Computed values

[r2SCAN+rVV10] amorphous B53Si47 oxide (remark: a learned potential made the glass): harmonic specific heat at 500 K = 1.08 J/(g K), harmonic specific heat at 600 K = 1.16 J/(g K)
[r²SCAN] orthorhombic La4Ga6O15 (Ima2, #46): largest linear electro-optic coefficient = 2.13 pm/V, maximum electro-optic figure of merit n³r = 16.3 pm/V, maximum n³r/ε with ε along the applied field = 0.70 pm/V
[HSE06] huntite-type DyAl3(BO3)4, holes (remark: The holes are so heavy that they may hop rather than move in bands, which the calculation assumes): thermopower S with 1e+18 carriers/cm³ at 600 K = 918 uV/K, thermopower S with 1e+19 carriers/cm³ at 600 K = 720 uV/K, thermopower S with 1e+20 carriers/cm³ at 600 K = 522 uV/K, thermopower S with 1e+21 carriers/cm³ at 600 K = 326 uV/K
[r2SCAN + SOC] monoclinic CuAuSe4 (P2_1/m, #11) (remark: The undoped crystal's own electrons and holes change the coefficient by 10 μV/K or more up to 10¹⁹ per cm³ at 300 K, up to 10²⁰ at 600 K and up to 10²⁰ at 900 K, and the second set's often at heavier doping and lower temperature too. Those values, of which some even have their sign reversed, hang on the gap, and on giving electrons and holes the same relaxation time. r2SCAN usually makes a gap too narrow. HSE06 gives these bands a gap of 0.52 eV): smallest principal value of intrinsic σ/τ at 300 K = 0.12 ×10¹⁸ per Ω m s, smallest principal value of intrinsic σ/τ at 600 K = 0.99 ×10¹⁸ per Ω m s, smallest principal value of intrinsic σ/τ at 900 K = 2.5 ×10¹⁸ per Ω m s
[r2SCAN+rVV10 with HSE06 band edges] trigonal MoSeS (P-3m1, #164), nitrogen dopant on a selenium site (NSe): acceptor ionization energy (0/1-) = 0.17 eV, E_CBM - E(0/1-) = 1.12 eV
[r²SCAN] monoclinic KNi2P2 (C2/m, #12): width of the hyperbolic frequency range = 0.56 eV, average interband dielectric loss factor ε″ over the 800–2500 nm band = 8.8
[r2SCAN+rVV10 with HSE06 band edges] orthorhombic zirconium monosilicide (010)/rhombohedral copper gallium oxide (01-12) contact (remark: this method failed a lab check: a barrier's change between two metals on one substrate): electron injection barrier = 0.992 eV, hole injection barrier = 1.45 eV
[HSE06] tetragonal ordered In0.75Ga0.25Sb (I-42m, #121): calculated band gap = 0.30 eV
[r²SCAN] monoclinic AgPb(SeO3)2 (C2/c, #15): main component Vzz of the EFG tensor at Ag = 0.84 ×10²¹ V/m², silver electric field gradient (EFG) asymmetry parameter = 0.91, main component Vzz of the EFG tensor at Pb = -2.10 ×10²¹ V/m², lead electric field gradient (EFG) asymmetry parameter = 0.70, main component Vzz of the EFG tensor at Se = -34.4 ×10²¹ V/m², selenium electric field gradient (EFG) asymmetry parameter = 0.15
[r2SCAN+U] triclinic CuCr2O6 (P-1, #2): magnetization = 0.11 T
[r²SCAN] tetragonal LaSnO (P4/nmm, #129): phonon mean-free-path at a normalised accumulated thermal conductivity of 0.5 at 300 K (Peierls–Boltzmann equation, r²SCAN) = 5.3 nm, r2SCAN BTE 4ph share of heat-carrying phonon scattering at T = 300 K = 11.4 %
[r²SCAN] orthorhombic Y7SbS5 (Cmcm, #63): calculated band gap = 0.00 eV
[r²SCAN] trigonal Ba2MgIn6(10-11) surface (P-3m1, #164), terminated by half a layer of Mg, with 2 In beneath: surface formation energy = 0.61 J/m2
[r2SCAN, with independent particles] monoclinic Sc5O5N (Cm, #8): film extinction coefficient at 193 nm = 0.62, film refractive index at 193 nm = 2.52
[r2SCAN + SOC] orthorhombic MoFeB (Cmcm, #63): molybdenum orbital moment m_orb for S ∥ c = 0.002 Bohr magnetons, orbital magnetic moment of molybdenum with spins along the a axis = 0.002 Bohr magnetons
[AM05] cubic LaIr2 (Fd-3m, #227): V/N = 18.4 Å³/atom; vs experiment: volume = 18.92 Å³/atom (diffraction)